First-principles data

aluminum nitride (AlN), +1.5% equibiaxial strain in (0001)
functional: DFT (PBEsol)
V/N: 11 Å^3/atom
measured: unstrained AlN (P63mc): volume = 10.43 Å³/atom (diffraction)

sodium telluride (Na2Te) (space group Fm-3m), -1.6% equibiaxial strain in (001)
functional: DFT (PBEsol)
V/N: 31 Å^3/atom
measured: unstrained Na2Te (Fm-3m): volume = 32.60 Å³/atom (diffraction)

YTe2 (space group P4/nmm)
functional: DFT (PBEsol)
V/N: 28 Å^3/atom

CrOF (space group I41md)
functional: r2SCAN+rVV10
V/N: 12 Å^3/atom

thallium(I) orthoborate (Tl3BO3) (space group P63/m)
functional: DFT (r2SCAN)
V/N: 20 Å^3/atom
measured: volume = 20.09 Å³/atom (diffraction)

Ba3YSb2O9 (space group Immm)
functional: DFT (r2SCAN)
V/N: 15 Å^3/atom

γ-molybdenum monocarbide (space group P-6m2)
functional: revPBE
V/N: 11 Å^3/atom

ordered Sc0.5In0.5N (space group P-4m2), -2% equibiaxial strain in (001)
functional: PET-OMAD-S (machine-learned potential)
V/N: 15 Å^3/atom

tetragonal sodium tantalate
functional: DFT (LDA)
V/N: 12 Å^3/atom
measured: NaTaO3 (Pnma): volume = 11.74 Å³/atom (diffraction)

Ca2MgC3N6 (space group C2/m)
functional: PET-OMAD-S (machine-learned potential)
V/N: 13 Å^3/atom

Rh3Pt7H2 (space group R-3m)
functional: DFT (r2SCAN)
V/N: 13 Å^3/atom

V2Fe4H (space group P4/mmm)
functional: DFT (r2SCAN)
V/N: 11 Å^3/atom